Computed values

GeSi3C6 (Cm, no. 8), -1.2% (010) biaxial strain; r2SCAN+D3(BJ); theoretical energy band gap 0.00 eV
Be2Si (Fm-3m); HSEsol; theoretical energy band gap 0.00 eV
rock salt sodium bromide, -1% uniaxial strain parallel to [001]; WC; theoretical energy band gap 4.06 eV; vs experiment: unstrained NaBr (rock-salt, Fm-3m): band gap = 7.5 eV (approximate)
AlB2-type MgB2 (P6/mmm), -1% uniaxial strain along [11-20]; LDA (VWN); theoretical energy band gap 0.00 eV; vs experiment: unstrained MgB2 (P6/mmm): band gap = 0 eV (a metal, no gap)
ZnGaZrN3 (R3m, no. 160); r2SCAN meta-GGA; theoretical energy band gap 2.34 eV
PdBi4I2 (I4/mcm, no. 140); r2SCAN+rVV10; theoretical energy band gap 0.00 eV
low quartz (silicon(IV) oxide), -1.5% (0001) biaxial strain; DFT (PBEsol); theoretical energy band gap 5.77 eV; vs experiment: unstrained SiO2 (quartz, P3121): band gap = 9.0 eV (approximate)
stannous monofluorophosphate (SnPO3F) (P1, no. 1); DFT (PBEsol); theoretical energy band gap 3.57 eV
Tl2SnTe2 (R-3m, no. 166); HSE06 hybrid DFT; theoretical energy band gap 0.24 eV
Cd3ZnO4 (C2/m); PBE0; theoretical energy band gap 1.68 eV; vs experiment: Cd3ZnO4 (alloy, Fm-3m): optical gap = 2.8 eV
2H-aluminium nitride; optB88-vdW; theoretical energy band gap 4.28 eV; vs experiment: band gap = 6.2 eV (2H, 300 K)
rock salt silver monochloride; GW (G₀W₀@LDA); theoretical energy band gap 2.44 eV; vs experiment: band gap = 3.25 eV
lutetium orthoaluminate (LuAlO3) (R3c, no. 161); G0W0 with spin-orbit coupling; theoretical energy band gap 7.89 eV
calcite lutetium orthoborate (R-3c, no. 167); HSE06 hybrid DFT; theoretical energy band gap 7.07 eV
AlPS2Te2 (C2, no. 5); HSE06@PBE; theoretical energy band gap 1.21 eV
BaPbTe2 (R-3m, no. 166); r2SCAN+rVV10; theoretical energy band gap 1.99 eV
PbBi2O6 (P-31m, no. 162); HSE06 hybrid DFT; theoretical energy band gap 1.25 eV; vs experiment: optical gap = 1.92 eV (PbSb2O6 type, diffuse reflectance)
K2NiF4-type barium orthoplumbate; GLLB-SC; theoretical energy band gap 2.67 eV; vs experiment: band gap = 1.45 eV (powder, diffuse reflectance)
Rb2AgRhI6 (Fm-3m, no. 225); HSE06 hybrid DFT; theoretical energy band gap 0.59 eV
CdI2-type magnesium diiodide; HSE06 hybrid DFT; theoretical energy band gap 4.46 eV
CuW3Te2I3 (P-1, no. 2); HSE06 hybrid DFT; theoretical energy band gap 1.27 eV
Li5NCl2 (R-3m); r2SCANh; theoretical energy band gap 3.17 eV
La2PSe (P4/mmm, no. 123); HSE06 hybrid DFT; theoretical energy band gap 0.00 eV
lanthanum copper oxytelluride (LaCuOTe) (P4/nmm, no. 129); HSE06 hybrid DFT; theoretical energy band gap 2.29 eV; vs experiment: band gap = 2.3 eV (ZrCuSiAs type, direct)
BeNiCl (P4/nmm); r2SCAN+rVV10; theoretical energy band gap 0.00 eV
Sr2BeTiO5 (Imma, no. 74); r2SCAN meta-GGA; theoretical energy band gap 1.98 eV
CuBeAlTe3 (I-42d, no. 122); HSE06 hybrid DFT; theoretical energy band gap 2.33 eV
LiLu2SbO6 (P1, no. 1); HSE06 hybrid DFT; theoretical energy band gap 5.17 eV
potassium dihydrogen orthovanadate (KVO2(OH)2) (P2_1, no. 4); HSE06 hybrid DFT; theoretical energy band gap 5.23 eV
antifluorite dipotassium monosulfide, +1% uniaxial strain parallel to [111]; GLLB-SC; theoretical energy band gap 6.06 eV
stannic selenide (SnSe2) (P4_2/nmc, no. 137); DD-r2SCANH with spin-orbit coupling; theoretical energy band gap 1.22 eV; vs experiment: SnSe2 (P-3m1): band gap = 1.02 eV
GeSiO4(010) slab (P2_1/c, no. 14), 8.6 Å thin film; HSE06@PBE; theoretical energy band gap 4.89 eV